With PBE+U, we obtain for CrAsO4 (chromium arsenate) (#113) a magnetic moment of 0.00 μB per atom.
With r²SCAN, we obtain for ordered Rb0.4Na0.6N3 (#2) a magnetic moment of 0.00 μB per atom.
Calculations on Cs2TlInF6 (#225) with r²SCAN yield a magnetic moment of 0.00 μB per atom.
With r²SCAN, we obtain for La3Pd3AsP2 (#194) a magnetic moment of 0.00 μB per atom.
Calculations on HgZnGeS4 (#82) with GGA-PBEsol yield a magnetic moment of 0.00 μB per atom.
Calculations on Ti2B2C (P-6m2) with r²SCAN yield a magnetic moment of 0.00 μB per atom.
With r2SCAN+U, we obtain for Fe3Cr4Nb3O20 (#65) a magnetic moment of 0.23 μB per atom.
Calculations on CaLaCuSi2 (#63) with r²SCAN yield a magnetic moment of 0.00 μB per atom.
With r2SCAN+D4, we obtain for Si2N2H3Cl13 (#1) a magnetic moment of 0.00 μB per atom.
Calculations on Zn2(TeO3)Cl2 (#14) with r2SCAN+D4 yield a magnetic moment of 0.00 μB per atom.
Calculations on LiYPdSn (#216) with r2SCAN+rVV10 yield a magnetic moment of 0.00 μB per atom.
Calculations on B20 manganese monogermanide with GGA-PBE yield a magnetic moment of 0.95 μB per atom. Experiment gives MnGe (P213) a saturation moment per atom of 1 μB (cubic B20 (FeSi type), ceramic, high-field magnetisation).
Calculations on Fe5Ti3O12 (P1) with r²SCAN yield a magnetic moment of 0.60 μB per atom.
Calculations on AgCl (silver chloride) (#156) with r²SCAN yield a magnetic moment of 0.00 μB per atom.
Calculations on VCoP (Pnma) with r²SCAN yield a magnetic moment of 0.00 μB per atom.
Calculations on Y2AlGe2 (#71) with DFT-LDA yield a magnetic moment of 0.00 μB per atom.
Calculations on KAsF6 (potassium hexafluoroarsenate) (#166) with r2SCAN+rVV10 yield a magnetic moment of 0.00 μB per atom.
With r²SCAN, we obtain for Mn6Au2Sn (#123) a magnetic moment of 0.00 μB per atom.
Calculations on Li2Ge (P6/mmm) with r²SCAN yield a magnetic moment of 0.00 μB per atom.
With r2SCAN+rVV10, we obtain for Rb2CoO2 (#139) (remark: the magnetic order is undecided) a magnetic moment of 0.00 μB per atom.
With r2SCAN+rVV10, we obtain for monoclinic gallium(III) sulfide (#9) a magnetic moment of 0.00 μB per atom.
Calculations on TlSnSeCl (#59) with optB86b-vdW yield a magnetic moment of 0.00 μB per atom.
With r2SCAN+rVV10, we obtain for cubic K2SiF6 (Fm-3m) a magnetic moment of 0.00 μB per atom.
Calculations on Cs2ZnTe2 (Ibam) with r2SCAN+rVV10 yield a magnetic moment of 0.00 μB per atom.
Calculations on LiAlO2 (lithium aluminate) (#122) with HSE yield a magnetic moment of 0.00 μB per atom.
Calculations on Ta3SeI4Br3 (P3m1) with r2SCAN+rVV10 yield a magnetic moment of 0.00 μB per atom.
With r²SCAN, we obtain for ordered AgTe0.25S1.75 (#6) a magnetic moment of 0.00 μB per atom.
Calculations on InPb2Sn2 (#139) with DFT-LDA yield a magnetic moment of 0.00 μB per atom.
With r2SCAN+rVV10, we obtain for Ba2InTaO6 (Fm-3m) a magnetic moment of 0.00 μB per atom.
With r²SCAN, we obtain for Sr3O(O2)2 (#139) a magnetic moment of 0.00 μB per atom.
With r²SCAN, we obtain for NaTl2PO4 (P21/m) a magnetic moment of 0.00 μB per atom.
Calculations on EuGaO3 (#62) with r²SCAN yield a magnetic moment of 1.20 μB per atom.